Calculated properties

Compound & Symmetry & System & Theory & Remark & Calculated E_gap [eV] & observed \\
\hline
lead(IV) fluoride (PbF₄) & I4̄3m & at 2 GPa & r²SCAN+D3(BJ) & doubtful & 0.00 & - \\
Y₃Cr₂N₆ & C2/m & - & HSE06 & - & 0.00 & - \\
Ba₂TlInBr₅Cl & P1 & on the lattice of Sr2TlInBr5Cl & DD-RSH-CAM & - & 4.90 & - \\
zirconium nitride fluoride (ZrNF) & Pmmn & - & DD-r²SCANH with spin-orbit coupling & - & 3.59 & - \\
orthorhombic dysprosium ferrite & - & - & HSE06 & 4f levels left out & 3.65 & DyFeO3 (Pnma): band gap = 2.1 eV (nanostructure) \\
Zr2PtNi & Pmn21 & - & PBEsol & - & 0.00 & - \\
TiAg₂ & P6/mmm & (101̄1) facet, 8.9 Å film & HSE06 & - & 0.00 & - \\
K₂Al₂As₂O₇ & P3̄m1 & - & HSE06 & - & 5.66 & - \\
Tm2ZnS4 & Pnma & on the r2SCAN structure & G₀W₀@r²SCAN & 4f levels left out & 4.06 & band gap = 3.6 eV (olivine type) \\
MgRe₂N₄ & Pbcn & - & HSE06 & - & 0.92 & - \\
VBO4 & I-4 & - & HSE06 with spin-orbit coupling & - & 4.49 & - \\
Au5Al2 & I4/mmm & at 2.5 GPa & HSE06 & doubtful: it relaxed to a cell whose proportions differ from the given one's by over 8% & 0.00 & Au5Al2 (orthorhombic) at ambient pressure: band gap = 0 eV (metallic, no gap) \\
BaSrPtAu & P3m1 & - & r2SCAN & - & 0.00 & - \\
Ir6Zn5Ge & Cmmm & (010) surface, 6.4 Å film & PBEsol & - & 0.00 & - \\
cupric sulfide (CuS) & C2/m & - & HSE06 & - & 0.00 & - \\
CaCu₄Ga₈ & I4/mmm & - & r2SCAN & - & 0.00 & - \\
RuCo₄Al₅ & P4/mmm & - & HSE06 & - & 0.00 & - \\
Gd₅Au₂Sb & I4/mcm & - & r2SCAN & - & 0.00 & - \\
HfTiSi₂S₈ & I4̄m2 & -2.25% uniaxial strain along [100], other dimensions held & PBE0 & - & 2.58 & - \\
Cs₂KCo₃Se₆ & C2/m & +2.4% biaxial strain in the (100) plane & HLE16 & - & 0.60 & - \\
CdTe₂O₅ & C2/c & - & MS1 & - & 2.50 & - \\
SrNbO₃ & Cmcm & - & HSE06 & - & 0.00 & - \\
Ti₃NbIn₂N₂ & P3m1 & - & r2SCAN & - & 0.00 & - \\
TiGe & P6₃/mmc & - & r2SCAN & - & 0.00 & - \\